| formula | space group | system | method | remark | result | measured |
|---|---|---|---|---|---|---|
| Rb2AuBr | R3m, no. 160 | lattice parameters set to Rb2AuI values | sX-LDA | - | computed smallest direct gap 2.894 eV | - |
| MgPb2ZnTe4 | I-4, no. 82 | - | HSE06 | - | computed smallest direct gap 2.085 eV; hole mass (harmonic mean over directions) 0.583 m_e | - |
| C2F4 | P21/c | - | DSH | - | computed smallest direct gap 9.923 eV | - |
| Li2BaSiO4 | I-42m | +2% biaxial strain in the (100) plane, other dimensions held | evGW@r2SCAN | - | computed smallest direct gap 7.761 eV; median energy of the optical transitions 14.10 eV | - |
| C6HBr2N3O6 | C2, no. 5 | under 1.5 GPa | evGW0@PBEsol | - | computed smallest direct gap 5.078 eV | - |
| YHfNO2 | I212121, no. 24 | under 20 GPa | r2SCAN+rVV10 | - | computed smallest direct gap 3.474 eV | - |
| KTaO3 | Pm-3m | +3.6% shear strain between [001] and [110] | PBEsol | - | computed smallest direct gap 2.606 eV | unstrained KTaO3 (Pm-3m): smallest direct gap 4.35 eV (single crystal, spectroscopic ellipsometry) |
| RhInO4 | P21/c | - | HSE06 | doubtful | computed smallest direct gap 0.579 eV | - |
| Pb4Se2STe | Cm, no. 8 | +2% [001] uniaxial strain, lateral dimensions fixed | HSE06 | - | computed smallest direct gap 1.072 eV | - |
| MgBeCd4Se2Te4 | C2, no. 5 | - | PBE0 | - | computed smallest direct gap 2.381 eV | - |
| Zn2In2O5 | R3m | - | PBEsol+D3 | - | computed smallest direct gap 0.870 eV | - |
| ZnTeO4 | P2/c | +1.2% biaxial strain in the (010) plane | rev-vdW-DF2 | - | computed smallest direct gap 1.232 eV | - |
| K3Na6SbAs2O12 | I222, no. 23 | lattice parameters set to Rb3Na6SbAs2O12 values | HSE06 | - | computed smallest direct gap 4.716 eV | - |
| InSnS3 | P-31m | - | HSE06+D3(BJ) | - | computed smallest direct gap 1.916 eV | - |
| 4H-SnS2 | P63mc | at 4 GPa | HSE06+D3(BJ) | - | computed smallest direct gap 2.248 eV; median energy of the optical transitions 6.550 eV | SnS2 (CdI2 type (C6), P-3m1) at ambient pressure: smallest direct gap 2.88 eV (direct transition, optical absorption) |
| YNaSSe | Cmmm, no. 65 | - | GW (G0W0 from PBEsol) | - | computed smallest direct gap 2.950 eV | - |
| LiLaTe2 | R-3m, no. 166 | - | rev-vdW-DF2 | - | computed smallest direct gap 1.922 eV | - |
| zinc-blende BeO | - | under 8 GPa | HSE06 | - | computed smallest direct gap 9.941 eV | BeO (wurtzite, P63mc) at ambient pressure: band gap 10.5 eV (approximate value) |
| K2HgSiSe4 | I-42m | - | TPSS | - | computed smallest direct gap 2.061 eV | - |
| Bi2STeI2 | Pm, no. 6 | - | GW (G0W0 from PBEsol) | - | computed smallest direct gap 2.169 eV | - |
| C6H2B2Cl2O4 | P-1, no. 2 | - | TASK | - | computed smallest direct gap 4.284 eV | - |
| AgSnI3 | P1, no. 1 | - | HSE06 | - | computed smallest direct gap 2.126 eV | - |
| GaAl3N2P2 | Cm | (010) surface, 6.9 Å film | HSE06 | - | computed smallest direct gap 2.394 eV | - |
| LaRhF6 | R-3 | on the lattice of YRhF6 | HSE06 | - | computed smallest direct gap 4.604 eV | - |